{"compound": "A15 W", "system": "-1% uniaxial strain along [111]", "method": "r2SCAN meta-GGA", "remark": "doubtful: the average over energy may be far from the value at the Fermi level itself, and can even change the other way", "N(E) within ~0.2 eV of EF [states/eV per atom]": 0.325}
{"compound": "rhombohedral Ca₃Ni₈Ga", "space_group": "#160", "method": "r2SCAN meta-GGA", "calculated energy band gap [eV]": 0.00}
{"compound": "C20H18O2N4", "space_group": "C2/m", "method": "HSE06+D3", "enthalpy of formation [eV per atom]": 0.08}
{"compound": "CrTaS4", "space_group": "P2/m", "method": "r²SCAN+rVV10", "K/μ": 1.68, "longitudinal acoustic velocity [km s⁻¹]": 3.66, "sound velocity vT (shear mode) [km s⁻¹]": 2.11, "mean sound speed [km s⁻¹]": 2.34, "θD [K]": 258, "minimum lattice thermal conductivity [W/m-K]": 0.60}
{"compound": "SmBi2O4Cl", "space_group": "P4/mmm", "method": "r2SCAN meta-GGA", "remark": "4f levels left out", "hull distance [meV/atom]": 0.0, "volumetric mass density [g/cc]": 8.07, "formation energy per atom including spin-orbit coupling [eV per atom]": -2.112}
{"compound": "tetragonal Y₂CuGa", "space_group": "#123", "system": "Li_Ga, 1 in 8", "method": "DFT (PBEsol)", "N(E) within ~0.4 eV of EF [states/eV per atom]": 0.772}
{"compound": "1T-PtTe₂", "experiment": "volume 24.43 Å³/atom (diffraction)", "method": "r2SCAN meta-GGA", "average volume per atom [Å3/atom]": 25.9}
{"compound": "tetragonal La₂TiPt₄Ge₃", "space_group": "#115", "method": "r2SCAN meta-GGA", "slope of ln(magnetic moment) vs. ln(volume)": 14.8, "bulk modulus [GPa]": 134}
{"compound": "monoclinic VMoO₅", "space_group": "#8", "experiment": "VMoO5 (P4/n): band gap 1.6 eV (photoacoustic spectroscopy)", "method": "HSE06 hybrid DFT", "calculated energy band gap [eV]": 2.35}
{"compound": "ScIBr", "space_group": "P21/m", "method": "r²SCAN+rVV10", "exfoliation energy [meV/Å²]": 11.9, "E_exf [meV/atom]": 51, "exfoliation energy from a more stable stacking [meV/Å²]": 14.2}
{"compound": "monoclinic InGaPSb", "space_group": "#11", "method": "DFT (PBEsol)", "lowest Γ-point phonon frequency excluding acoustic modes (imaginary reported as negative) [cm-1]": 19.25}
{"compound": "monoclinic C₂H₄O₂SSe", "space_group": "#7", "system": "at 6 GPa", "method": "rVV10", "lowest Γ-point phonon frequency excluding acoustic modes (imaginary reported as negative) [cm-1]": 42.08}
{"compound": "cubic AgPt₂Se₄", "space_group": "#227", "method": "r2SCAN meta-GGA", "silver 4d density of states at the Fermi energy per eV per silver atom": 0.070, "platinum 5d density of states at the Fermi energy per eV per platinum atom": 0.78, "selenium 4p density of states at the Fermi energy per eV per selenium atom": 0.53}
{"compound": "monoclinic CsRbAu₂ZrTe₄", "space_group": "#3", "method": "r²SCAN+rVV10", "Bader volume averaged over Cs sites [Å^3]": 37.1, "Bader volume averaged over Rb sites [Å^3]": 29.9, "Bader volume averaged over Au sites [Å^3]": 28.2, "Bader volume averaged over Zr sites [Å^3]": 16.2, "Bader volume averaged over Te sites [Å^3]": 41.8}
{"compound": "tetragonal GdScSi", "space_group": "#139", "method": "r2SCAN meta-GGA", "plasma frequency [eV]": 2.31, "root-mean-square Fermi velocity [×10⁵ m/s]": 3.25, "figure of merit ρ0λ [×10⁻¹⁶ Ω m²]": 32.2, "lowest Drude plasma frequency [eV]": 1.58, "maximum Drude plasma frequency [eV]": 2.60, "resistivity–mean free path product along the best axis [×10⁻¹⁶ Ω m²]": 25.6}
{"compound": "trigonal Li₂ZrP₂", "space_group": "#164", "method": "PET-OMat-S (machine-learned potential)", "elastic stiffness c44 [GPa]": 47.08, "ν (Hill average)": 0.219, "longitudinal sound speed in the polycrystalline material [km s⁻¹]": 6.269, "polycrystalline transverse sound velocity [km s⁻¹]": 3.760, "θD from elastic constants [K]": 480.8}